Computed values

Within DFT-r2SCAN, A15 SnV₃ (space group Pm3̄n) (uniaxial strain ε = -0.5% along [110]) is found to have an average volume per atom of 15.0 A^3/atom. As measured, unstrained SnV3 (Pm-3n) has a volume of 15.35 Å³/atom (diffraction). In₇P₂As₃Sb₂ (space group R3m) (uniaxial strain ε = +0.5% along [0001]) was studied in PET-OMat-S (machine-learned potential), where its average volume per atom equals 30.7 A^3/atom. Within DFT-r2SCAN, GaZr₂ScC (space group P4/mmm) is found to have an average volume per atom of 18.0 A^3/atom. Within SCAN+rVV10, MnCaS₂O₈ (space group C2/m) is found to have an average volume per atom of 12.5 A^3/atom. CI₃F₃Si (space group C2/m) was studied in r2SCAN+D3(BJ), where its average volume per atom equals 28.5 A^3/atom. Al₄Ga₃InN₈ (space group P3m1) (uniaxial strain ε = +2.25% along [0001]) was studied in DFT-r2SCAN, where its average volume per atom equals 11.6 A^3/atom. hexagonal close-packed Ru (uniaxial strain ε = -0.75% along [112̄0]) was studied in DFT-r2SCAN, where its average volume per atom equals 13.5 A^3/atom. Measurements on unstrained Ru (P63/mmc) find a volume of 13.57 Å³/atom (diffraction). Within r2SCAN+rVV10, MnNiTe₄ (space group P2/m) is found to have an average volume per atom of 24.5 A^3/atom. Within DFT-r2SCAN, Rb2PdTe3O12 (space group R-3m) is found to have an average volume per atom of 14.3 A^3/atom. Within r2SCAN+rVV10, AgCeI₄ (space group P2/m) is found to have an average volume per atom of 38.6 A^3/atom. Within HSE06+D3, Fe₂BP₃O₁₂ (space group P6₃/m) is found to have an average volume per atom of 11.4 A^3/atom. In experiments on it, the volume is 11.52 Å³/atom (293 K, diffraction). Within PET-OMat-S (machine-learned potential), titanite-type CaGe₂O₅ (space group C2/c) (uniaxial strain ε = -3% along [010]) is found to have an average volume per atom of 11.7 A^3/atom. In experiments on unstrained CaGe2O5 (P1), the volume is 11.28 Å³/atom (diffraction). Within DFT-PBEsol, CdZn₂BeSeTe₃ (space group Pm) (at p = 8 GPa) is found to have an average volume per atom of 23.5 A^3/atom. Within r2SCAN+rVV10, TaOAt2 (space group C2/m) is found to have an average volume per atom of 28.5 A^3/atom. Within r2SCAN+rVV10, Sn₂PtTl₂Cs₂Te₉ (space group Fmmm) is found to have an average volume per atom of 35.2 A^3/atom. Within r2SCAN+U+rVV10, TiOI (space group Pmmn) is found to have an average volume per atom of 21.6 A^3/atom. Within SCAN+rVV10, ordered Sr₀.₇₅Ca₀.₂₅O (space group Pm3̄m) is found to have an average volume per atom of 16.3 A^3/atom. Within SevenNet-l3i5 (machine-learned potential), Al₃CuNiIr (space group P4mm) is found to have an average volume per atom of 13.2 A^3/atom. Within DFT-r2SCAN, GaNiMg₂Ba (space group P4/mmm) is found to have an average volume per atom of 23.6 A^3/atom. Within BEEF-vdW, GaNdO₃ (space group Pnma) is found to have an average volume per atom of 12.1 A^3/atom. Experimentally, GaNdO3 (Pnma) has a volume of 11.44 Å³/atom (diffraction). Ni₄PtCoW₆ (space group Amm2) (under biaxial strain of -4.5% in the (100) plane) was studied in OFR2, where its average volume per atom equals 12.6 A^3/atom. VSe (space group Cmcm) was studied in DFT-r2SCAN, where its average volume per atom equals 18.5 A^3/atom. Experimentally, VSe (P63/mmc) has a volume of 16.59 Å³/atom (diffraction). ZnSiPBi (space group I2₁2₁2₁) was studied in DFT-PBEsol, where its average volume per atom equals 23.7 A^3/atom. Within DFT-r2SCAN, CsNa5Hg3 (space group Cmcm) is found to have an average volume per atom of 35.1 A^3/atom.